Calculated properties

compound & symmetry & case & theory & remark & result & experiment \\
\hline
alpha-Ta$_2$C & - & pressure: 6 GPa & r²SCAN & - & intrinsic resistivity at 300 K 13 micro-ohm cm & Ta2C (P-3m1) at ambient pressure: resistivity = 49 μΩ cm (293 K) \\
ScAsPo & P4/nmm & - & r2SCAN+rVV10 & - & ρ 7.23 g/cm³; decomposition energy ΔE$_d$ (compound minus competing phases) 139 meV per atom; cohesive energy of the solid 4.18 eV/atom; D(E$_F$) 0.47 per eV per atom & - \\
CdInAlTe$_4$ & I$\bar{4}$ & - & r2SCAN+rVV10 & - & calculated Kane parameter E$_p$ for the transition across the lowest direct bandgap 9.30 eV; calculated absorption onset relative to the band gap 0.13 eV & - \\
wurtzite MgSe & P6$_3$mc & (0001) in-plane biaxial strain of +2% & GLLB-SC & - & calculated band gap 4.7 eV & unstrained MgSe (zincblende, F-43m): band gap = 4.0 eV \\
Lu3Y2AgAu4 & R-3m & - & r²SCAN & - & enthalpy of formation -0.8 eV/atom & - \\
BaTi$_2$O$_5$ & Pmmn & - & r²SCAN & - & net magnetization 0.0 Bohr magnetons per atom & - \\
Sr3Rh(CN)3 & P63/m & - & r²SCAN & - & ρ 3.97 g/cm³; cohesive energy of the solid 5.54 eV/atom & - \\
ThFe2C2 & I4/mmm & - & r²SCAN & the magnetic order is undecided & net magnetization 0.0 Bohr magnetons per atom & - \\
KCr2Si2O8 & C2/m & - & r²SCAN & - & enthalpy of formation -2.5 eV/atom & - \\
LiFeO$_2$ & Fd$\bar{3}$m & ion: Li, by: vacancy & the learned potential PET-OMat (on structures that it relaxed and DFT didn't) & - & vacancy-mediated Li migration barrier (MLIP) 0.28 eV; E$_m$(V_Li) for 3D percolation (MLIP) 0.28 eV & - \\
Mo$_3$Ni & Pm$\bar{3}$m & - & LDA & - & wavenumber of the lowest-lying optical phonon at the Brillouin zone centre (negative if imaginary) 193.8 cm⁻¹ & - \\
Rb2NaLuCl6 & I4/m & - & PBE & - & net magnetization 0.0 Bohr magnetons per atom & - \\
LuOBr & Pmmn & - & rev-vdW-DF2 & - & calculated offset of the lowest direct gap above the band gap E$_g$ in a free-standing single layer 0.12 eV; IP of the freestanding monolayer 7.54 eV; vacuum level difference across the freestanding monolayer 0.00 eV; calculated ΔE$_g$ (free-standing 1L − bulk) 0.25 eV; areal magnetization of an isolated monolayer 0 μB per nm² & - \\
Lu$_2$AgAuTe$_4$ & P2$_1$ & gap: HSE06, wavelength: 589, thickness: 500 & PBE with spin-orbit coupling, by independent particles and with the shift to HSE06's gap, at long wavelengths & - & zero-frequency IPA refractive index n(0) including spin–orbit interaction 3.24; static-limit birefringence Δn(0) at the independent-particle level (SOC included) 0.271 & - \\
InAlSe$_3$ & Cmc2$_1$ & - & a calculation of effective masses (r2SCAN on HSE06+D3's structure, without spin-orbit coupling) & - & mean hole effective mass m$_h$* 0.77 m_0; electron DOS mass 0.23 m_0; electron effective mass in the lightest direction 0.20 m_0; electron effective mass in the heaviest direction 0.31 m_0; vertical energy gap from the conduction band edge to the next band up 1.02 eV; hole DOS mass 2.70 m_0 & - \\
K$_2$Ca$_3$Cu$_2$O$_4$(CO$_3$)$_2$ & Cmce & - & r²SCAN & - & mean atomic volume 12 Å³/atom & - \\
Fr$_2$CsTe$_2$ & Pnma & - & r2SCAN+rVV10 & - & ρ 5.55 g/cm³; decomposition energy ΔE$_d$ (compound minus competing phases) 35 meV per atom; D(E$_F$) 0.00 per eV per atom & - \\
Zr3Se2Br6 & P-3m1 & - & r2SCAN+rVV10 & - & ρ 4.94 g/cm³; decomposition energy ΔE$_d$ (compound minus competing phases) 19 meV per atom; cohesive energy of the solid 4.50 eV/atom; D(E$_F$) 0.47 per eV per atom & - \\
Ga3AlSbPAs2 & Pm & +0.75% biaxial strain in the (001) plane & PBE0@PBE & - & calculated lowest direct bandgap 1.867 eV & - \\
cubic KTaO$_3$ & - & - & LDA & - & calculated lowest direct bandgap 2.679 eV & smallest direct gap = 4.35 eV (single crystal, spectroscopic ellipsometry) \\
Ba$_2$PdP$_2$ & Immm & - & r²SCAN & - & ρ 5.71 g/cm³; decomposition energy ΔE$_d$ (compound minus competing phases) 49 meV per atom; cohesive energy of the solid 4.10 eV/atom; D(E$_F$) 0.13 per eV per atom & - \\
AgCoF$_5$ & C2/c & - & r2SCAN+U & - & max. AM spin splitting 0.11 eV; mean altermagnetic spin-splitting energy ⟨ΔE⟩ 0.021 eV; E(lowest non-altermagnetic order) − E(lowest altermagnetic order) 12.7 meV per magnetic atom & - \\
ZrPtBe2 & Fm-3m & - & r²SCAN & - & enthalpy of formation -0.6 eV/atom & - \\
InPS$_4$ & I$\bar{4}$ & - & r2SCAN+rVV10 & - & electron DOS mass 0.826 m_0; electron effective mass in the lightest direction 0.757 m_0; electron effective mass in the heaviest direction 0.791 m_0; smallest direct gap between the first and second conduction bands near the band edge 0.52 eV; hole DOS mass 1.553 m_0; smallest principal effective mass of holes 0.744 m_0 & - \\